With DFT-HSE06, we obtain for Al2Se3 (Imm2, #44) a calculated minimum direct band gap of 2.46 eV, a calculated density of 3.79 g/cm3 and an energy relative to the most stable decomposition products of 21 meV per atom. In experiments on Al2Se3 (defect wurtzite, P63mc), the band gap is 3.1 eV (300 K). In experiments on Al2Se3 (α), the density is 3.9 g/cm³ (300 K).
With DFT-HSE06, we obtain for CrO6PbPt (P-31c, #163) a calculated minimum direct band gap of 1.42 eV and a calculated energy gap including spin-orbit interaction of 1.37 eV.
Calculations on cubic Li2S with DFT-HSE06 yield a calculated minimum direct band gap of 5.35 eV.
Calculations on Ba2HMn2P3 (Cmcm, #63) with DFT-HSE06 yield a calculated minimum direct band gap of 1.69 eV.
Calculations on FeCH3PO3·H2O (P21, #4) with DFT-HSE06 yield a calculated minimum direct band gap of 4.12 eV.
With DFT-HSE06, we obtain for CsLiO5Si2 (P21, #4) a calculated minimum direct band gap of 6.74 eV and a calculated energy gap including spin-orbit interaction of 6.64 eV.
Calculations on GaGeS3 (C2/m, #12) with DFT-HSE06 yield a calculated minimum direct band gap of 2.58 eV and a calculated energy gap including spin-orbit interaction of 2.19 eV.
With DFT-HSE06, we obtain for Br5FRb2Tc (I4mm, #107) a calculated minimum direct band gap of 2.94 eV.
Calculations on O8Sn3Zn2 (P4332, #212) with DFT-HSE06 yield a calculated minimum direct band gap of 3.59 eV.
With DFT-r2SCAN, we obtain for skutterudite Co2Se3Sn3 a calculated minimum direct band gap of 0.65 eV and a calculated energy gap including spin-orbit interaction of 0.65 eV.
With DFT-HSE06, we obtain for CaZr5O11 (Cmcm) a calculated minimum direct band gap of 5.69 eV and a calculated energy gap including spin-orbit interaction of 5.46 eV.
With GW (G₀W₀@r²SCAN), we obtain for B9MgN (R-3m, #166) a calculated minimum direct band gap of 2.73 eV, a quasiparticle residue at the top of the valence band of 0.80 and a renormalisation factor Z at the conduction-band minimum of 0.82.
With r²SCAN+rVV10, we obtain for Br4CaTl2 (Pbam, #55) a calculated minimum direct band gap of 3.22 eV and a calculated energy gap including spin-orbit interaction of 2.99 eV.
With LC-ωPBE, we obtain for Tl2TeBr6 (P4/mnc) (on the r2SCAN+rVV10 structure) a calculated minimum direct band gap of 6.99 eV. Measurements on it find an optical gap of 2.06 eV (optical).
With DFT-r2SCAN, we obtain for CaCeF6 (Fm-3m, #225) a calculated minimum direct band gap of 3.55 eV.
With DFT-HSE06, we obtain for OsPtSb2Ti2 (I-42d, #122) a calculated minimum direct band gap of 1.61 eV, a calculated energy gap including spin-orbit interaction of 1.50 eV and a calculated direct band gap with SOC of 1.50 eV.
With DFT-HSE06, we obtain for BiCs2PSr2 (P4mm, #99) a calculated minimum direct band gap of 1.59 eV, a calculated energy gap including spin-orbit interaction of 1.16 eV and a calculated direct band gap with SOC of 1.16 eV.
Calculations on Ca2CdO3 (I4/mmm) with DFT-HSE06 yield a calculated minimum direct band gap of 3.64 eV and a calculated energy gap including spin-orbit interaction of 3.04 eV.
Calculations on Ga4S7Sn (Pc, #7) with vdW-DF2 yield a calculated minimum direct band gap of 1.99 eV. In experiments on Ga4S7Sn (Pc), the band gap is 3.1 eV.
Calculations on Bi2O7Ti2 (P21, #4) with r²SCAN+U yield a calculated minimum direct band gap of 3.06 eV. As measured, Bi2O7Ti2 (pyrochlore, Fd-3m) has a band gap of 2.8 eV (approximate).
With DFT-HSE06, we obtain for Sr2NpVO6 (P21/c) a calculated minimum direct band gap of 2.00 eV.
Calculations on CaAl2O4 (P63) with DFT-HSE06 yield a calculated minimum direct band gap of 5.99 eV and a calculated energy gap including spin-orbit interaction of 5.99 eV.
With DFT-HSE06, we obtain for C15H10N2O (P-1) a calculated minimum direct band gap of 3.92 eV and a calculated energy gap including spin-orbit interaction of 3.88 eV.
Calculations on C10H15LiO2S (P-1, #2) with DFT-HSE06 yield a calculated minimum direct band gap of 4.98 eV and a calculated energy gap including spin-orbit interaction of 4.98 eV.
Calculations on NaVSi2O6 (C2/c) with DFT-HSE06 yield a calculated minimum direct band gap of 3.36 eV.
Calculations on Ni2NpS4Tl2 (C2/m, #12) with DFT-HSE06 yield a calculated minimum direct band gap of 1.76 eV.
With HSE06+D3, we obtain for CdGaHgNaPo4 (I-4, #82) a calculated minimum direct band gap of 0.27 eV, a calculated density of 7.23 g/cm3 and an energy relative to the most stable decomposition products of 82 meV per atom.
Calculations on H4I2KN (I41/amd, #141) with DFT-r2SCAN yield a calculated minimum direct band gap of 4.29 eV and a calculated energy gap including spin-orbit interaction of 3.98 eV.
Calculations on B4O9Sm2 (P-1, #2) with DFT-r2SCAN (remark: 4f levels left out) yield a calculated minimum direct band gap of 6.09 eV.
With DFT-r2SCAN, we obtain for Y2Mo4O15 (P21/c) a calculated minimum direct band gap of 3.82 eV.
With DFT-HSE06, we obtain for Cs2LuS4Sc (P-3m1, #164) a calculated minimum direct band gap of 3.71 eV and a calculated energy gap including spin-orbit interaction of 2.75 eV.
With r²SCAN+D4, we obtain for Cs2HgSe2 (Pbam, #55) a calculated minimum direct band gap of 2.31 eV. In the lab, it shows an optical gap of 3.0 eV (at an unstated temperature, by diffuse reflectance, on a powder).